compound	space group	case	functional	remark	ħω_p (directional average) [eV]	observed
WC-type NbN	P-6m2	+1.5% shear strain between [11-20] and [1-100]	DFT (PBEsol)	doubtful	1.666	NbN (Fm-3m): plasma energy 9.15 eV (film, Drude-Lorentz fit to a published dielectric function)